Computed values

formula  space group  case  functional  remark  result  lab value
LaMn3Rh4O12  No. 204  -  r2SCAN+U  -  mean electron effective mass 1.10 electron masses  -
LaCoAs2  No. 65  -  r2SCAN meta-GGA  -  mean Bader charge (La) 1.58 e; mean Bader charge (Co) 0.03 e; mean Bader charge (As) -0.81 e  -
gallium nitride/Ca0.7Hf0.3O1.3 interface  -  -  r2SCAN meta-GGA  a learned potential made the glass  insulator density 4.763 g/cm³; insulator's optical permittivity 3.315  -
Ba2ZnO3  C2/c  interstitial Ba  r2SCAN with HSE06 band edges  further charges may be stable  transition level above valence band (+2/0) 3.64 eV; transition level below conduction band (+2/0) 0.77 eV  -
ordered In0.2Ga0.8N  No. 160  -  DFT (PBEsol)  -  lowest optical phonon at the zone centre (negative if imaginary) 66.04 cm⁻¹  -
Ac2AgIn3  Cm  -  r2SCAN meta-GGA  -  colour CIELAB (L*) 79; colour CIELAB (a*) -1; colour CIELAB (b*) -1; colour CIELAB (C*) 2  -
Rh2PtInB  No. 123  at the lattice parameters of Rh2NiInB  HSE06 hybrid DFT  -  theoretical band gap 0.00 eV  -
SnB2S4  Cccm  -  r2SCAN meta-GGA  -  energy above hull 47 meV/atom; cohesive energy 4.37 eV/atom; density 3.40 g/cm³; formation energy with spin-orbit coupling -0.445 eV/atom  -
In2Al2PSb2As  Pmm2  -  MACE-MPA-0 (machine-learned potential)  -  formation energy -0.23 eV per atom  -
Bi7O5F11  No. 5  hole-type charge carriers  r2SCAN + spin-orbit coupling  The holes are so heavy that they may hop rather than move in bands, which the calculation assumes  highest power factor over relaxation time (300 K) 7.9 ×10¹⁰ W/(m K² s); highest power factor over relaxation time (600 K) 7.3 ×10¹⁰ W/(m K² s)  -
Sr6SnO8  Fm-3m  -  r2SCAN meta-GGA  without LO-TO splitting  highest zone-center phonon frequency 505 cm⁻¹  -
La4CoAg2  No. 12  -  r2SCAN meta-GGA  -  elastic constant (C11) 44.0 GPa; elastic constant (C12) 41.6 GPa; elastic constant (C13) 24.4 GPa; elastic constant (C22) 60.4 GPa; elastic constant (C23) 38.8 GPa; elastic constant (C33) 57.5 GPa  -
MgZrF6  No. 225  -  G0W0+BSE  -  binding energy of the lowest direct exciton 3.655 eV; energy of the lowest bright exciton 8.861 eV; refractive index at 589 nm with excitons 1.413  -
Tl2MoF5  No. 15  -  r2SCAN+U  -  mean field temperature 17 K; Curie Weiss temperature -15 K; magnon bandwidth 2.9 meV; fastest magnon speed 1.7 km/s; slowest magnon speed 0.10 km/s  -
MgCdHgSe3  No. 8  -  DFT-LDA  -  volume 26.7 Å³ per atom  -
NiTi2O5  No. 63  -  r2SCAN+U  -  volume 11.3 Å³ per atom  -
hexagonal BaTiO3  No. 194  silver substituting for titanium (Ag_Ti) (site 1 of 2), sublattice concentration 1/6  AM05  doubtful: the cell's symmetry or starting geometry may have kept it from a lower structure  theoretical widest gap near the Fermi level 1.258 eV; theoretical gap between filled and empty levels 0.000 eV  BaTiO3 (P4mm): band gap = 3.3 eV (n-type)
SrCaZnBi2  No. 36  absolute temperature 300 K  r2SCAN+rVV10  -  frequency below which heat is carried in 100 nm grains (50%) 45 cm-1; frequency below which heat is carried in 100 nm grains (90%) 146 cm-1  -
hexagonal Al4SiC4  -  -  DFT (PBEsol)  -  bulk modulus 175 GPa  bulk modulus = 182 GPa (powder, 295 K, energy-dispersive synchrotron X-ray diffraction to 6 GPa)
Ba2Rh  P-3m1  neutral H interstitial, 36-atom cell, Rh-rich  r2SCAN meta-GGA  -  formation energy -0.83 eV  -
HfO2  No. 29  carbon in an interstitial position (C_i), growth conditions giving the lowest defect formation energy  r2SCAN with HSE06 band edges  -  formation energy with Fermi level at valence band top (charge +4) -4.95 eV; formation energy with Fermi level at valence band top (charge +3) -2.29 eV; formation energy with Fermi level at valence band top (charge +2) -0.08 eV; formation energy with Fermi level at valence band top (charge +1) 2.98 eV; formation energy with Fermi level at valence band top (charge 0) 6.20 eV; formation energy with Fermi level at valence band top (charge -1) 9.82 eV  -
germanium (111) with a Pd5B2 overlayer  -  -  r2SCAN meta-GGA  -  interface energy 0.20 J/m²  -
PaTcSiH2  No. 63  -  r2SCAN meta-GGA  -  theoretical band gap 0.00 eV  -
Ca2AgO3  No. 15  -  r2SCAN meta-GGA  -  formation energy -2.20 eV per atom  -